Simulation summary

| crystal | space group | case | theory | remark | result |
|---|---|---|---|---|---|
| Ca2AgAl | P4/mmm | - | r²SCAN | - | width of the hyperbolic region 0.00 eV; interband ε2 averaged over 800–2500 nm 13 |
| Rb2ZnH4 | I4/mmm | - | G0W0+BSE | - | refractive index at λ = 589 nm from the Bethe–Salpeter equation 2.122 |
| Ba2CaAl2P4 | C2/m | Al vacancy (V_Al) | r²SCAN+rVV10 with HSE06 band edges | - | E(-/+) - E_VBM 0.25 eV; E_CBM - E(-/+) 0.76 eV |
| ordered ScRh2In0.5Al0.5 | P4/mmm | (001)-oriented surface, top layer 2 Rh, then ScAl | r²SCAN | - | electron work function 4.0 eV |
| Mg3N2 | Ia-3 | - | Boltzmann equation in r²SCAN | - | ratio of coherence conductivity κc to total lattice thermal conductivity κL at 300 K (BTE with the r2SCAN functional) 7.22 %; highest-to-lowest directional ratio of lattice thermal conductivity κl at 300 K obtained by solving the BTE with r2SCAN force constants 1.00; r2SCAN BTE phonon thermal conductivity κph in the direction of poorest heat conduction at 300 K 14.47 W/mK; average frequency-normalised phonon linewidth at 300 K (Boltzmann transport, r2SCAN) 1.07 %; directionally averaged lattice thermal conductivity κL at 300 K from the r2SCAN phonon BTE 14.47 W/mK; direction-averaged κL (r2SCAN, 300 K, 20 nm grains) 4.7 W/mK |
| Bi(01-12) on monoclinic BiVO4(11-1) | - | - | r²SCAN+rVV10 with HSE06 band edges | this method failed a lab check: a barrier's change between two metals on one substrate | EF − Ev at the interface 2.52 eV |
| SrAg2ZnF6 | P2_1/c | - | r²SCAN | - | energy offset between the first and second valence bands 0.00 eV |
| SrMg2FeH8 | P-3m1 | - | HSE06 | - | high-frequency dielectric constant 4.01; refraction index 2.00; optical anisotropy Δn 0.053; below-gap reflectance 0.111; αe 13.5 Å³ per formula unit |
| Sr2LaAlO5 | Pbcm | - | an estimate of Ce³⁺'s light (r²SCAN+U ΔSCF and a learned potential's force constants, scaled to measurement) | - | est. Ce(III) 5d-to-4f transition energy in emission 2.57 eV |
| ordered LiGa0.5Al0.5Se2 | I-4 | T = 300 K | r²SCAN | - | median mean free path of heat carriers 130 nm; median vg of heat-carrying phonons 2.2 km s⁻¹; median relaxation time of heat-carrying phonons 51 ps |
| Ra3IrO6 | C2/m | - | r²SCAN | - | electron effective mass 1.80 m0 |
| Pd8GaGe2 | C2/m | - | isotropic Eliashberg theory in r²SCAN | - | Tc obtained from the isotropic Eliashberg equations with the r²SCAN functional 0.4 K |
| Bi2S2Se | R3m | - | r²SCAN+D3(BJ) | - | harmonic mean of the directional hole effective masses 0.476 m0; modulus of rigidity (Hill average) 21.57 GPa; Young's modulus (Voigt–Reuss–Hill average) 53.75 GPa; elastic tensor component C11 93.67 GPa; elastic tensor component C12 26.54 GPa |
| LaHf2Zn9 | R-3m | - | r²SCAN | - | elastic stiffness constant C11 174 GPa; elastic stiffness constant C12 62.9 GPa; elastic stiffness constant C13 68.1 GPa; elastic stiffness constant C33 162 GPa; elastic stiffness constant C44 64.0 GPa; elastic stiffness constant C14 -2.3 GPa |
| AgBiSbS4 | Imma | - | r²SCAN+rVV10 | - | elastic stiffness constant C44 18.2 GPa; elastic stiffness constant C55 18.7 GPa; elastic stiffness constant C66 8.8 GPa |
| C2H3AgClN | P2_1/m | - | r²SCAN+D3(BJ) | - | formation energy per atom -0.1 eV per atom |
| Ti4Ni3Pd2 | C2/m | - | r²SCAN | - | ΘCW 287 K |
| Pt(100) on HfSe3(001) | - | - | r²SCAN+rVV10 with HSE06 band edges | this method failed a lab check: a barrier's change between two metals on one substrate | Ec − EF at the interface 0.09 eV; EF − Ev at the interface 0.73 eV |
| RbTlRe2O8 | P-3m1 | - | r²SCAN+rVV10 | - | formation energy per atom -1.8 eV per atom |
| LaInTe2 | R-3m | - | HSE06 | - | calculated bandgap energy 0.6 eV |
| TiTaOs2 | Fm-3m | (110)-oriented surface | r²SCAN | - | surface energy per unit area 2.4 J/m^2 |
| SrZr0.75Ti0.25O3/PbHfO3 heterostructure, coherently strained to (001)-oriented LaInO3 | - | - | a dielectric-dependent hybrid+SOC | - | valence band offset (SrZr0.75Ti0.25O3 relative to PbHfO3) -0.913 eV; calculated Eg(SrZr0.75Ti0.25O3) 4.617 eV; calculated Eg(PbHfO3) 3.333 eV |
| Cu3GeCl2F6 | C2/m | - | r²SCAN+U | - | formation energy per atom -1.8 eV per atom |
| C12H14Br2I4N2Pb | P2_1/c | - | r²SCAN+rVV10 | - | volume per atom 16 Å³ per atom |
| TiCuGe | Pnma | - | r²SCAN | - | formation energy per atom -0.5 eV per atom |
| ordered Sr0.75Ca0.25O | Cmmm | (221)-oriented surface, top layer Sr2O2, then SrCaO2, from the bulk band edges | HSE06 | - | E_vac − E_VBM 4.6 eV |
| CsAgBr2 | Cmcm | (001)-oriented surface, top layer CsAgBr2, then CsAgBr2, from the bulk band edges | r²SCAN+rVV10 | - | surface electron affinity (EA) 2.8 eV |
| TlMgGaCl6 | P312 | - | PET-OMat-S (machine-learned potential) | - | modulus of rigidity (Hill average) 8.47 GPa; Young's modulus (Voigt–Reuss–Hill average) 22.25 GPa; elastic tensor component C11 41.79 GPa; elastic tensor component C12 18.69 GPa; elastic tensor component C13 11.90 GPa; elastic tensor component C33 22.27 GPa |
| LaCoZn2 | Cmcm | - | r²SCAN | - | absolute value of the nuclear quadrupole coupling constant of cobalt 43.8 MHz; highest Co NQR frequency 9.23 MHz; zinc electric field gradient (Vzz) 3.03 ×10²¹ V/m²; EFG asymmetry parameter η at the Zn site 0.59; absolute value of the nuclear quadrupole coupling constant of zinc 8.93 MHz; highest Zn NQR frequency 2.53 MHz |
| Ti4NbB6 | Cmmm | - | r²SCAN | metallic, and in good metals electrons carry most of the heat | Pugh's ductility index (B/G) 1.10; longitudinal sound velocity vL 10.0 km s⁻¹; speed of sound (transverse waves) 6.44 km s⁻¹; mean sound velocity vm 7.07 km s⁻¹; Debye temp. 972 K; amorphous limit of the lattice thermal conductivity 2.7 W/mK |
| NdO(NO3) | Pcca | - | r²SCAN+rVV10 shifted to the HSE06 gap | - | refractive index at 589 nm for light polarized along a 1.86; b-axis refractive index at 589 nm 2.00; RI at 589 nm (along c) 1.86 |
| CoFe2Se4 | C2/m | (20-1)-oriented surface, top layer Se, then Se and Fe | r²SCAN | - | electron work function 5.1 eV |